Crystal & Symmetry & System & Theory & Remark & Result & expt. \\
\hline
La2Cu4Ga3Ge & P-4m2 & - & r2SCAN meta-GGA & - & ⟨V_Bader⟩(La) 21.8 Å3; ⟨V_Bader⟩(Cu) 16.3 Å3; ⟨V_Bader⟩(Ga) 18.0 Å3; ⟨V_Bader⟩(Ge) 19.9 Å3 & - \\
Ba3CaIrO6 & R-3c & - & PBEsol+U & - & highest polar LO phonon frequency 564 cm-1 & - \\
ScNbFe2SiP & P4/nmm & - & r2SCAN meta-GGA & - & calculated density 5.96 g/cm³; E_compound − E_competing phases 54 meV atom⁻¹; cohesive energy 5.43 eV/atom; DOS at the Fermi level 0.35 per eV per atom & - \\
LaMg(100) on top of Cs(110), fit 3 & - & - & r²SCAN+rVV10 & - & work of separation 0.490 J/m^2; minimum distance across the interface d_min 3.68 Å; contact potential across the interface 1.37 eV & - \\
MoSi2N4 on MoSTe & - & - & HSE06 with r²SCAN's spin-orbit shift & - & theoretical band gap E_g of MoSTe 1.490 eV; theoretical band gap E_g of MoSi2N4 2.396 eV & - \\
kovdorskite (Mg2(PO4)(OH)·3H2O) & - & - & r2SCAN meta-GGA & - & mean atomic volume 8.5 A^3/atom & volume = 8.60 Å³/atom (293 K, diffraction) \\
B3ScV & Cmcm & - & r2SCAN meta-GGA & - & product of resistivity and electron mean free path along the least favourable axis 22.7 ×10⁻¹⁶ Ω m² & - \\
Ba2Ni2CuN2 & Cmce & - & r2SCAN meta-GGA & - & theoretical energy band gap 0.00 eV & - \\
Al8Ir2Zn & C2/m & - & r2SCAN meta-GGA & - & free-carrier plasma frequency 4.09 eV; square root of the mean-square Fermi velocity 6.67 ×10⁵ m/s; ρ_0λ product 21.6 ×10⁻¹⁶ Ω m²; minimum plasma frequency 3.61 eV; ħω_p (max) 4.76 eV; ρλ product along the best axis 16.1 ×10⁻¹⁶ Ω m² & - \\
Al3As2GaP2 & R3m & using the GaAl3P2Sb2 cell parameters & r2SCAN meta-GGA & - & theoretical minimum direct energy gap 1.225 eV & - \\
CoNi7Ti4 & P2/m & - & TM & doubtful: it includes the strain energy of another functional's geometry & mixing enthalpy with respect to Fd-3m TiCo2 and Fd-3m TiNi2 -2.095 meV atom⁻¹ & - \\
Cs4Li2Cu5AlF24 & P2/m & - & r²SCAN+U & - & E_f -2.42 eV/atom & - \\
layered lithium cobalt oxide & - & - & r²SCAN+U & - & Fröhlich polaron constant α of conduction electrons 2.07; electron polaron binding energy 157 meV; electron polaron effective mass 2.6 m0; hole Fröhlich parameter α_h 3.00; h⁺ polaron binding energy 230 meV; m* (hole polaron) 7.5 m0 & - \\
S3Se5Sn3Zr & P3m1 & using the TiSn3S3Se5 cell parameters & rVV10 & - & lowest ω_opt(Γ) (< 0 if imaginary) 17.26 cm-1 & - \\
zinc selenide (ZnSe) & - & - & r2SCAN meta-GGA & - & electron-phonon contribution to the band gap temperature coefficient at 300 K (fixed lattice) -0.36 meV/K; band gap ZPR at fixed lattice parameters -60 meV; electron-phonon renormalization of the band gap at 300 K (fixed lattice) -140 meV & - \\
YVSeS3 & P-1 & - & r²SCAN+rVV10 & - & average net Bader charge per Y atom 2.01 e; average net Bader charge per V atom 1.55 e; average net Bader charge per Se atom -0.69 e; average net Bader charge per S atom -0.95 e & - \\
Ba5Ir2O9 & P321 & evaluated at temperature T = 300 K & r2SCAN meta-GGA & - & third-order force as a percentage of the second-order force for classical thermal displacements 17; percentage share of four-phonon interactions in the scattering of heat-conducting phonons 5; percentage contribution of tunneling to thermal conductivity 21 & - \\
CrO6Sr2Ta & I4/m & - & r²SCAN+U & - & electron effective mass 0.69 m0 & - \\
Mg2PtSr & Cmcm & - & PBEsol with spin–orbit coupling & - & dimensionless electron–phonon coupling (EPC) strength λ 0.25; share of the total EPC constant due to the three lowest-frequency phonon branches 27 %; critical temperature for superconductivity 0.00 K; T_c^aniso 0.00 K; γ (with electron-phonon mass enhancement) 6.1 mJ/(K² mol of formula units); N(E_F) for both spins 0.52 per eV per atom & - \\
LiAlSeS & Cc & - & r2SCAN meta-GGA & - & absolute value of eQV_zz/h at the aluminum nucleus 1.07 MHz; highest nuclear quadrupole resonance frequency of aluminum 0.288 MHz; electric field gradient V_zz at Se -15.8 ×10²¹ V/m²; (V_xx − V_yy)/V_zz at the Se site 0.86; electric field gradient V_zz at S 6.62 ×10²¹ V/m²; (V_xx − V_yy)/V_zz at the S site 0.95 & - \\
lithium orthoniobate (Li3NbO4) & I-43m & Mg atom occupying a Li lattice site (Mg_{Li}), optimal growth conditions for forming the defect & r²SCAN with HSE06 band edges & further charges may be stable & defect formation energy at mid-gap -1.00 eV & - \\
CuPt2Si4 & R-3m & - & r2SCAN meta-GGA & - & R(450 nm) 49 %; R(550 nm) 55 %; R(633 nm) 55 %; R(650 nm) 55 % & - \\
CaNi4P3 & P4/mmm & - & r2SCAN meta-GGA & - & G-modulus 74.9 GPa; elastic modulus 192 GPa; Poisson's ratio σ 0.28; calculated density 5.80 g/cm³; bulk modulus under hydrostatic loading 145 GPa; elastic anisotropy (universal index) 0.19 & - \\
La5Mg4In4 & I4/m & - & r2SCAN meta-GGA & - & magnetization 0.076 T; spin polarization of the density of states at the Fermi level 38 % & - \\